formula  space group  observed  functional  cell volume per atom [Å³/atom]
UCo$_4$Sn  F$\bar{4}$3m  -  LDA  13.1
TaSn  I4/mmm  -  LDA  21.6
L21 Pd$_2$ZrSn  -  -  B3LYP  18.6
fluorite cadmium fluoride  -  volume 13.03 Å³/atom (diffraction)  vdW-DF2  14.2